Nb3S4 (P63/m), Nb 3d core level, reference: niobium, in space group 229; r²SCAN; binding energy from the Fermi level 203.37 eV; binding energy shift 1.07 eV; initial state part of the shift 1.11 eV; screening part of the shift -0.04 eV
tetragonal Mg-Ag-Zn compound Mg4AgZn (No. 97); r²SCAN; formation energy -0.11 eV per atom
Si–La–B–O glass (21.4 at.% Si, 8.6 at.% La, 5.7 at.% B and 64.3 at.% O); r2SCAN+rVV10 (remark: a learned potential made the glass); electronic dielectric constant 2.69; static dielectric constant 8.25
WFeB (Pnma), (101) surface; r²SCAN; surface energy 3.24 J/m²
hexagonal InSc4N2S (No. 187); r²SCAN; bulk modulus 124 GPa
CsCo2As2 (I4/mmm); r²SCAN; states at the Fermi level per eV per atom of its element (Co 3d) 0.52; states at the Fermi level per eV per atom of its element (As 4s) 0.003; states at the Fermi level per eV per atom of its element (As 4p) 0.29
Cmmm Nb5B6(010) on P63mc MgTe(10-10); r2SCAN+rVV10; shortest distance across 2.70 Å; interface dipole -0.39 eV
triclinic lithium tantalate (No. 2); r²SCAN; calculated least direct gap 4.85 eV; calculated band gap with spin-orbit coupling 4.77 eV; vs experiment: LiTaO3 (R3c): smallest direct gap 4.9 eV (298 K), band gap 4.5 eV (UV absorption edge)
triclinic FeSeCl7 (No. 1); r2SCAN+U+rVV10; energy above hull 19 meV/atom; density 2.66 g/cm³
film of MgO (100) [Fm-3m] on graphene; r2SCAN+rVV10 (remark: this method missed its lab check); electronic permittivity of the film along the normal 3.02
orthorhombic potassium copper sulfide (KCuS) (No. 62), Te_S center, 1 out of 8; DFT-LDA (remark: doubtful: it includes the strain energy of another functional's geometry); substitution energy 1.16 eV
ZnSiSb2 (I-42d), Sb on Zn's site, in the growth that favours it most; r2SCAN+rVV10 with HSE06 band edges (remark: further charges may be stable); formation energy with Fermi level at valence band top (charge -3) 5.39 eV
tetragonal Pd4Y2GeSi3 (No. 115); r²SCAN (remark: metallic, and in good metals electrons carry most of the heat); longitudinal sound speed 5.10 km/s; transverse sound speed 2.31 km/s; mean sound speed 2.60 km/s; Debye temperature 299 K; minimum lattice thermal conductivity 0.80 W/(m K)
tetragonal Pd-Co compound PdCo8 (No. 139), (001) biaxial strain, ε_∥ = +3%, ε_⊥ = 0; HSE (remark: doubtful: it relaxed to a cell whose proportions differ from the given one's by over 8%); magnetic moment 1.86 μB per atom
orthorhombic magnesium beryllium oxide (MgBeO2) (No. 33); HSE; calculated least direct gap 6.55 eV; calculated band gap with spin-orbit coupling 6.55 eV
tetragonal cesium copper hydride (Cs2CuH5) (No. 107); r2SCAN+SOC; r2SCAN gap with the coupling 1.48 eV
monoclinic Fe-Ni compound Fe2Ni3 (No. 12); r²SCAN; work of adhesion to MgO(001) by r2SCAN 0.70 J/m²; energy of the interface with MgO(001) by r2SCAN 2.54 J/m²; wetting ratio with MgO(001) by r2SCAN 0.16
tetragonal Ti-Ta-Co compound Ti2TaCo (No. 139); r²SCAN (remark: doubtful: it includes the strain energy of another functional's geometry); formation energy -0.07 eV per atom
C10H8Dy2N4O14S (C2/c), F on O's site, site 8f at 0.24 0.4 0.68, in equilibrium with the phases into which the crystal would decompose; r2SCAN+rVV10 with HSE06 band edges (remark: further charges may be stable); formation energy with Fermi level in mid gap 1.01 eV
tetragonal CdBaSbF (No. 129); r2SCAN+SOC (remark: The undoped crystal's own electrons and holes change the coefficient by 10 μV/K or more up to 10¹⁹ per cm³ at 600 K and up to 10¹⁹ at 900 K, and the second set's often at heavier doping and lower temperature too. Those values, of which some even have their sign reversed, hang on the gap, and on giving electrons and holes the same relaxation time. r2SCAN usually makes a gap too narrow. HSE06 gives these bands a gap of 0.65 eV); undoped carriers of each sign (300 K) 8.3e+15 per cm³; undoped carriers of each sign (600 K) 8.6e+17 per cm³; undoped carriers of each sign (900 K) 5.2e+18 per cm³
Zn–Sn–Hf–O glass (16.7 at.% Zn, 15.6 at.% Sn, 6.6 at.% Hf and 61.1 at.% O); r2SCAN+rVV10 (remark: a learned potential made the glass; this method failed its lab check; its conductivities tend to be low); Allen-Feldman thermal conductivity (100 K) 0.441 W/(m K); Allen-Feldman thermal conductivity (150 K) 0.586 W/(m K); Allen-Feldman thermal conductivity (200 K) 0.688 W/(m K); Allen-Feldman thermal conductivity (250 K) 0.760 W/(m K); Allen-Feldman thermal conductivity (400 K) 0.871 W/(m K); Allen-Feldman thermal conductivity (500 K) 0.905 W/(m K)
Sr2YSbO6 (P21/c), Y on Sr's site; r2SCAN with HSE06 band edges; unpaired electrons (charge +1) 0.00; unpaired electrons (charge 0) 1; unpaired electrons (charge -1) 0.00
orthorhombic PdAsS (No. 60); HSE06+D3; magnetic moment 0.00 μB per atom
film of NbAs2 (001) [C2/m] on Ca3BiN (110) [Pm-3m], lattice match 2; r2SCAN+rVV10; shortest distance across 2.81 Å; interface dipole 3.03 eV
I-42d ZnSnSb2(100) on F-43m CdSe(100), fit 3; HSE (remark: not checked against measurements); valence offset (film less substrate) 1.88 eV; conduction offset (film less substrate) 0.86 eV
rhombohedral Y-Mg-Au-Zn compound Y4MgAuZn2 (No. 166); r²SCAN; mean Bader charge (Y) 1.46 e; mean Bader charge (Mg) 0.49 e; mean Bader charge (Au) -2.28 e; mean Bader charge (Zn) -2.02 e
PdAl (P213); r²SCAN; nearest neighbours (Pd–Al) 2.56 Å
orthorhombic Pd4Hf3Ge2Si2 (No. 71); r²SCAN; resistivity times mean free path along worst axis 109 ×10⁻¹⁶ Ω m²
HfZr3 (Pmm2); r²SCAN; elastic constant (C11) 164 GPa; elastic constant (C12) 63.7 GPa; elastic constant (C13) 65.8 GPa; elastic constant (C22) 177 GPa; elastic constant (C23) 63.5 GPa; elastic constant (C33) 163 GPa
Sc4BCl6 (Pbam), at 600 K; r²SCAN; median speed (heat carriers along the worst direction) 1.6 km/s; median lifetime (heat carriers along the worst direction) 9.5 ps
orthorhombic Sn2Se3S (No. 31); r2SCAN+rVV10; elastic constant (C11) 116 GPa; elastic constant (C12) 31.5 GPa; elastic constant (C13) 11.8 GPa; elastic constant (C22) 116 GPa; elastic constant (C23) 12.0 GPa; elastic constant (C33) 27.5 GPa
triclinic K2MgMo2O8·2H2O (No. 2); r²SCAN; elastic constant (C45) 1.8 GPa; elastic constant (C46) 0.7 GPa; elastic constant (C56) 3.9 GPa